{"compound": "CsAlI4", "space_group": "P21/m, No. 11", "method": "r²SCAN+rVV10", "density [g/cm3]": 4.13, "decomposition energy (negative if stable) [meV/atom]": 15, "energy of cohesion [eV atom⁻¹]": 2.89}
{"compound": "CuBe2BS4", "space_group": "I-42m, No. 121", "method": "HSE06 hybrid DFT", "magnetic moment per atom [Bohr magnetons per atom]": 0.0}
{"compound": "Co3Au3Zn2Ga4", "space_group": "P4/mmm, No. 123", "method": "r2SCAN meta-GGA", "highest magnetic moment on any atom [μ_B]": 0.91, "magnetization [T]": 0.00, "magnitude of the spin polarisation of the Fermi-level density of states [%]": 0.0, "FM stabilisation energy against the most favourable competing order [meV per magnetic atom]": -5}
{"compound": "LaO(ClO2)", "space_group": "Pcca", "method": "r²SCAN+rVV10", "cell volume per atom [Å3/atom]": 16}
{"compound": "SrZrTeO6(0001)", "space_group": "P312, No. 149", "method": "r²SCAN+rVV10", "E_vac − E_VBM [eV]": 5.2}
{"compound": "AgMo4O6F14", "space_group": "P-1, No. 2", "method": "r2SCAN meta-GGA", "density [g/cm3]": 3.68, "decomposition energy (negative if stable) [meV/atom]": 5, "energy of cohesion [eV atom⁻¹]": 4.58}
{"compound": "Li2TaC2", "space_group": "P-3m1, No. 164", "method": "DFT (PBE)", "cell volume per atom [Å3/atom]": 10}
{"compound": "SrIrPH", "space_group": "P-6m2", "method": "r²SCAN+rVV10", "remark": "the magnetic order is undecided", "magnetic moment per atom [Bohr magnetons per atom]": 0.0}
{"compound": "KLuS2", "space_group": "R-3m, No. 166", "method": "DFT (PBEsol)", "calculated smallest valence-to-conduction band gap at the same k-point [eV]": 3.079}
{"compound": "PdBi", "space_group": "I41/amd, No. 141", "method": "r2SCAN meta-GGA", "magnetic moment per atom [Bohr magnetons per atom]": 0.0}
{"compound": "KNiCl3", "space_group": "P63/mmc, No. 194", "method": "r²SCAN+rVV10", "highest magnetic moment on any atom [μ_B]": 1.58, "magnetization [T]": 0.00, "FM stabilisation energy against the most favourable competing order [meV per magnetic atom]": -13}
{"compound": "BaPd2Bi2", "space_group": "P4/nmm, No. 129", "method": "r²SCAN, from the Fermi surface", "average plasma frequency ω_p [eV]": 3.82}
{"compound": "β-Sn", "space_group": "I41/amd, No. 141", "method": "r2SCAN meta-GGA", "magnetic moment per atom [Bohr magnetons per atom]": 0.0}
{"compound": "NbNBr2", "space_group": "P4bm", "method": "r²SCAN+rVV10", "density [g/cm3]": 4.34, "decomposition energy (negative if stable) [meV/atom]": 383, "energy of cohesion [eV atom⁻¹]": 4.31}
{"compound": "GaAl2N2As", "space_group": "I-4m2, No. 119", "method": "PET-OMAD-S (machine-learned potential)", "incompressibility [GPa]": 129}
{"compound": "NbI5", "space_group": "P-1, No. 2", "lab value": "NbI5 (phase not stated): band gap = 1.0 eV", "method": "r²SCAN+D4", "calculated band-gap energy [eV]": 0.9}
{"compound": "sphalerite-type CdSe", "system": "-1.6% isotropic strain within the (001) plane", "lab value": "unstrained CdSe (sphalerite, F-43m): band gap = 1.7 eV (300 K, direct)", "method": "rSCAN", "calculated smallest valence-to-conduction band gap at the same k-point [eV]": 1.001}
{"compound": "ordered W0.5Mo0.5SSe", "space_group": "P3m1, No. 156", "lab value": "W0.5Mo0.5SSe (alloy, P63/mmc): optical gap = 1.74 eV (nanostructure, UV-Vis absorbance)", "method": "HSE06 hybrid DFT", "calculated band-gap energy [eV]": 1.2}
{"compound": "Na2CoO3", "space_group": "Cmc21, No. 36", "method": "r2SCAN meta-GGA", "density [g/cm3]": 3.03, "decomposition energy (negative if stable) [meV/atom]": 20, "energy of cohesion [eV atom⁻¹]": 4.02}
{"compound": "Li2O", "space_group": "Fm-3m, No. 225", "method": "r²SCAN, harmonic", "upper bound over lower bound of the lowest forbidden phonon frequency range (DFT-r2SCAN, 1 if there is none)": 1, "max. phonon freq. (r2SCAN) [cm^-1]": 745, "lowest Γ-point optical phonon frequency (r2SCAN, negative if imaginary) [cm^-1]": 459}
{"compound": "Rh2VGa", "space_group": "Fm-3m, No. 225", "method": "r2SCAN meta-GGA", "density [g/cm3]": 9.88, "energy of cohesion [eV atom⁻¹]": 5.18, "density of states at the Fermi level [per eV per atom]": 0.80}
{"compound": "LiTi2B6", "space_group": "P6/mmm, No. 191", "method": "DFT (PBE)", "incompressibility [GPa]": 207}
{"compound": "ordered RuGe0.25Si0.75", "space_group": "R3, No. 146", "method": "DFT (PBEsol)", "density [g/cm3]": 8.823, "mean NN distance [angstrom]": 2.396, "unit cell dimension a [angstrom]": 6.658, "c-axis lattice parameter [angstrom]": 8.254, "mean distance d_avg of the 13 nearest atoms from the Ru site [angstrom]": 2.704}
{"compound": "HfNiGe", "space_group": "Pnma, No. 62", "method": "DFT (PBE)", "rigidity modulus [GPa]": 85.9, "E-modulus [GPa]": 218}